Mg2FeH6 in Fm-3m; r2SCAN meta-GGA; isochoric heat capacity (50 K) 8.1 J/(mol K); isochoric heat capacity (100 K) 37.8 J/(mol K); isochoric heat capacity (200 K) 77.4 J/(mol K); isochoric heat capacity (298 K) 104.4 J/(mol K); isochoric heat capacity (600 K) 157.5 J/(mol K); isochoric heat capacity (1000 K) 190.8 J/(mol K)
IrP2O7 in P-1; r2SCAN meta-GGA; isochoric heat capacity (50 K) 21 J/(mol K); isochoric heat capacity (100 K) 57 J/(mol K); isochoric heat capacity (200 K) 116 J/(mol K); isochoric heat capacity (298 K) 155 J/(mol K); isochoric heat capacity (600 K) 212 J/(mol K); isochoric heat capacity (1000 K) 234 J/(mol K)
rock-salt BaPo; r2SCAN+rVV10; isochoric heat capacity (50 K) 35.6 J/(mol K); isochoric heat capacity (100 K) 45.6 J/(mol K); isochoric heat capacity (200 K) 48.8 J/(mol K); isochoric heat capacity (298 K) 49.4 J/(mol K); isochoric heat capacity (600 K) 49.8 J/(mol K); isochoric heat capacity (1000 K) 49.8 J/(mol K)
ordered Cd0.5Zn0.5SiP2 in I-4; r2SCAN meta-GGA; isochoric heat capacity (50 K) 18.0 J/(mol K); isochoric heat capacity (100 K) 40.4 J/(mol K); isochoric heat capacity (200 K) 70.8 J/(mol K); isochoric heat capacity (298 K) 84.0 J/(mol K); isochoric heat capacity (600 K) 95.2 J/(mol K); isochoric heat capacity (1000 K) 98.0 J/(mol K)
Sc2HfS5 in Cmcm; r2SCAN meta-GGA; isochoric heat capacity (50 K) 45.6 J/(mol K); isochoric heat capacity (100 K) 103.2 J/(mol K); isochoric heat capacity (200 K) 160.8 J/(mol K); isochoric heat capacity (298 K) 180.0 J/(mol K); isochoric heat capacity (600 K) 194.4 J/(mol K); isochoric heat capacity (1000 K) 197.6 J/(mol K)
ScMoO4 in Pbcn; r2SCAN+U; isochoric heat capacity (50 K) 10.8 J/(mol K); isochoric heat capacity (100 K) 40.2 J/(mol K); isochoric heat capacity (200 K) 87.6 J/(mol K); isochoric heat capacity (298 K) 112.8 J/(mol K); isochoric heat capacity (600 K) 138.6 J/(mol K); isochoric heat capacity (1000 K) 145.2 J/(mol K)
RaNb2O6 in P21/c; r2SCAN meta-GGA; isochoric heat capacity (50 K) 34.2 J/(mol K); isochoric heat capacity (100 K) 79.2 J/(mol K); isochoric heat capacity (200 K) 141.3 J/(mol K); isochoric heat capacity (298 K) 173.7 J/(mol K); isochoric heat capacity (600 K) 207.9 J/(mol K); isochoric heat capacity (1000 K) 218.7 J/(mol K)
Rb2Hg3Se4 in Ibam; r2SCAN+rVV10; isochoric heat capacity (50 K) 141.3 J/(mol K); isochoric heat capacity (100 K) 189.0 J/(mol K); isochoric heat capacity (200 K) 213.3 J/(mol K); isochoric heat capacity (298 K) 219.6 J/(mol K); isochoric heat capacity (600 K) 223.2 J/(mol K); isochoric heat capacity (1000 K) 224.1 J/(mol K)
La2ZnPtO6 in P21/c; r2SCAN meta-GGA; isochoric heat capacity (50 K) 40 J/(mol K); isochoric heat capacity (100 K) 98 J/(mol K); isochoric heat capacity (200 K) 170 J/(mol K); isochoric heat capacity (298 K) 204 J/(mol K); isochoric heat capacity (600 K) 236 J/(mol K); isochoric heat capacity (1000 K) 244 J/(mol K)
NdSF in P4/nmm; r2SCAN meta-GGA; isochoric heat capacity (50 K) 13.8 J/(mol K); isochoric heat capacity (100 K) 37.8 J/(mol K); isochoric heat capacity (200 K) 60.9 J/(mol K); isochoric heat capacity (298 K) 68.1 J/(mol K); isochoric heat capacity (600 K) 72.9 J/(mol K); isochoric heat capacity (1000 K) 74.1 J/(mol K)
La3ONS2 in C2/m; r2SCAN meta-GGA; isochoric heat capacity (50 K) 40.6 J/(mol K); isochoric heat capacity (100 K) 92.4 J/(mol K); isochoric heat capacity (200 K) 139.3 J/(mol K); isochoric heat capacity (298 K) 156.1 J/(mol K); isochoric heat capacity (600 K) 169.4 J/(mol K); isochoric heat capacity (1000 K) 172.9 J/(mol K)
ilmenite-type CoMnO3; r2SCAN+U; isochoric heat capacity (50 K) 7.0 J/(mol K); isochoric heat capacity (100 K) 28.0 J/(mol K); isochoric heat capacity (200 K) 68.0 J/(mol K); isochoric heat capacity (298 K) 91.0 J/(mol K); isochoric heat capacity (600 K) 114.5 J/(mol K); isochoric heat capacity (1000 K) 121.0 J/(mol K)
RbNH2SO3 in Pbca; r2SCAN meta-GGA; isochoric heat capacity (50 K) 40.8 J/(mol K); isochoric heat capacity (100 K) 64.8 J/(mol K); isochoric heat capacity (200 K) 91.2 J/(mol K); isochoric heat capacity (298 K) 112.8 J/(mol K); isochoric heat capacity (600 K) 151.2 J/(mol K); isochoric heat capacity (1000 K) 172.0 J/(mol K)
CaMn2SnO6 in R3; r2SCAN+U; isochoric heat capacity (50 K) 21 J/(mol K); isochoric heat capacity (100 K) 70 J/(mol K); isochoric heat capacity (200 K) 151 J/(mol K); isochoric heat capacity (298 K) 193 J/(mol K); isochoric heat capacity (600 K) 233 J/(mol K); isochoric heat capacity (1000 K) 243 J/(mol K)
K3Tl5Br8 in R-3m; r2SCAN+rVV10; isochoric heat capacity (50 K) 282 J/(mol K); isochoric heat capacity (100 K) 362 J/(mol K); isochoric heat capacity (200 K) 389 J/(mol K); isochoric heat capacity (298 K) 394 J/(mol K); isochoric heat capacity (600 K) 398 J/(mol K); isochoric heat capacity (1000 K) 398 J/(mol K)
TbPO4 in I41/amd; r2SCAN meta-GGA; isochoric heat capacity (50 K) 13.8 J/(mol K); isochoric heat capacity (100 K) 40.8 J/(mol K); isochoric heat capacity (200 K) 77.4 J/(mol K); isochoric heat capacity (298 K) 99.0 J/(mol K); isochoric heat capacity (600 K) 130.2 J/(mol K); isochoric heat capacity (1000 K) 141.6 J/(mol K) [experimental value: heat capacity = 105.3 J/(mol K) (298.15 K, fit to adiabatic calorimetry)]
Sr2MnSbO6 in I4/m; r2SCAN+U; isochoric heat capacity (50 K) 33 J/(mol K); isochoric heat capacity (100 K) 92 J/(mol K); isochoric heat capacity (200 K) 165 J/(mol K); isochoric heat capacity (298 K) 200 J/(mol K); isochoric heat capacity (600 K) 234 J/(mol K); isochoric heat capacity (1000 K) 244 J/(mol K)
FrAuSiS3 in C2/m; r2SCAN+rVV10; isochoric heat capacity (50 K) 57.6 J/(mol K); isochoric heat capacity (100 K) 85.8 J/(mol K); isochoric heat capacity (200 K) 117.0 J/(mol K); isochoric heat capacity (298 K) 131.4 J/(mol K); isochoric heat capacity (600 K) 144.6 J/(mol K); isochoric heat capacity (1000 K) 147.6 J/(mol K)
BaYTe2F in P4/mmm; r2SCAN+rVV10; isochoric heat capacity (50 K) 64.0 J/(mol K); isochoric heat capacity (100 K) 95.5 J/(mol K); isochoric heat capacity (200 K) 114.0 J/(mol K); isochoric heat capacity (298 K) 119.0 J/(mol K); isochoric heat capacity (600 K) 123.0 J/(mol K); isochoric heat capacity (1000 K) 124.0 J/(mol K)
HgZn2Te3 in Cc; r2SCAN+rVV10; isochoric heat capacity (50 K) 72.0 J/(mol K); isochoric heat capacity (100 K) 117.0 J/(mol K); isochoric heat capacity (200 K) 139.8 J/(mol K); isochoric heat capacity (298 K) 145.2 J/(mol K); isochoric heat capacity (600 K) 148.8 J/(mol K); isochoric heat capacity (1000 K) 149.4 J/(mol K)
AlVW2O8 in P2/c; r2SCAN+U; isochoric heat capacity (50 K) 20 J/(mol K); isochoric heat capacity (100 K) 68 J/(mol K); isochoric heat capacity (200 K) 160 J/(mol K); isochoric heat capacity (298 K) 215 J/(mol K); isochoric heat capacity (600 K) 272 J/(mol K); isochoric heat capacity (1000 K) 289 J/(mol K)
sarcopside-type Co3(PO4)2 in P21/c; r2SCAN+U; isochoric heat capacity (50 K) 29 J/(mol K); isochoric heat capacity (100 K) 90 J/(mol K); isochoric heat capacity (200 K) 172 J/(mol K); isochoric heat capacity (298 K) 220 J/(mol K); isochoric heat capacity (600 K) 285 J/(mol K); isochoric heat capacity (1000 K) 308 J/(mol K)
ThCr2Si2-type BaNi2As2; r2SCAN meta-GGA; isochoric heat capacity (50 K) 49.0 J/(mol K); isochoric heat capacity (100 K) 87.5 J/(mol K); isochoric heat capacity (200 K) 112.5 J/(mol K); isochoric heat capacity (298 K) 119.0 J/(mol K); isochoric heat capacity (600 K) 123.0 J/(mol K); isochoric heat capacity (1000 K) 124.0 J/(mol K)
barytocalcite Ba0.5Ca0.5CO3; r2SCAN meta-GGA; isochoric heat capacity (50 K) 19.5 J/(mol K); isochoric heat capacity (100 K) 45.0 J/(mol K); isochoric heat capacity (200 K) 68.0 J/(mol K); isochoric heat capacity (298 K) 81.0 J/(mol K); isochoric heat capacity (600 K) 104.0 J/(mol K); isochoric heat capacity (1000 K) 115.5 J/(mol K)
CdIn2GeAs4 in I-42m; r2SCAN+rVV10; isochoric heat capacity (50 K) 71.2 J/(mol K); isochoric heat capacity (100 K) 132.8 J/(mol K); isochoric heat capacity (200 K) 176.8 J/(mol K); isochoric heat capacity (298 K) 188.8 J/(mol K); isochoric heat capacity (600 K) 196.8 J/(mol K); isochoric heat capacity (1000 K) 198.4 J/(mol K)
NaFeF3 in Cmcm; r2SCAN+U; isochoric heat capacity (50 K) 19.5 J/(mol K); isochoric heat capacity (100 K) 57.0 J/(mol K); isochoric heat capacity (200 K) 96.5 J/(mol K); isochoric heat capacity (298 K) 110.0 J/(mol K); isochoric heat capacity (600 K) 121.0 J/(mol K); isochoric heat capacity (1000 K) 123.5 J/(mol K)
SrZnOTe in P63mc; r2SCAN meta-GGA; isochoric heat capacity (50 K) 33.6 J/(mol K); isochoric heat capacity (100 K) 62.4 J/(mol K); isochoric heat capacity (200 K) 84.0 J/(mol K); isochoric heat capacity (298 K) 91.6 J/(mol K); isochoric heat capacity (600 K) 97.6 J/(mol K); isochoric heat capacity (1000 K) 98.8 J/(mol K)
VSF3 in P21/c; r2SCAN+U; isochoric heat capacity (50 K) 22.0 J/(mol K); isochoric heat capacity (100 K) 54.0 J/(mol K); isochoric heat capacity (200 K) 88.5 J/(mol K); isochoric heat capacity (298 K) 104.0 J/(mol K); isochoric heat capacity (600 K) 118.5 J/(mol K); isochoric heat capacity (1000 K) 122.5 J/(mol K)
Ti10Ga6N in P-31m; r2SCAN meta-GGA; isochoric heat capacity (50 K) 71 J/(mol K); isochoric heat capacity (100 K) 214 J/(mol K); isochoric heat capacity (200 K) 343 J/(mol K); isochoric heat capacity (298 K) 382 J/(mol K); isochoric heat capacity (600 K) 413 J/(mol K); isochoric heat capacity (1000 K) 420 J/(mol K)
LaB2C2 in P4/mbm; r2SCAN meta-GGA; isochoric heat capacity (50 K) 10.5 J/(mol K); isochoric heat capacity (100 K) 25.5 J/(mol K); isochoric heat capacity (200 K) 51.5 J/(mol K); isochoric heat capacity (298 K) 71.5 J/(mol K); isochoric heat capacity (600 K) 103.5 J/(mol K); isochoric heat capacity (1000 K) 116.0 J/(mol K)
Pb3SbBr3 in P21/m; r2SCAN+rVV10; isochoric heat capacity (50 K) 119.0 J/(mol K); isochoric heat capacity (100 K) 156.8 J/(mol K); isochoric heat capacity (200 K) 169.4 J/(mol K); isochoric heat capacity (298 K) 172.2 J/(mol K); isochoric heat capacity (600 K) 174.3 J/(mol K); isochoric heat capacity (1000 K) 174.3 J/(mol K)
ordered SrHf0.25Zr0.75O3 in P-1; r2SCAN meta-GGA; isochoric heat capacity (50 K) 19.5 J/(mol K); isochoric heat capacity (100 K) 49.5 J/(mol K); isochoric heat capacity (200 K) 85.5 J/(mol K); isochoric heat capacity (298 K) 102.0 J/(mol K); isochoric heat capacity (600 K) 118.0 J/(mol K); isochoric heat capacity (1000 K) 122.0 J/(mol K)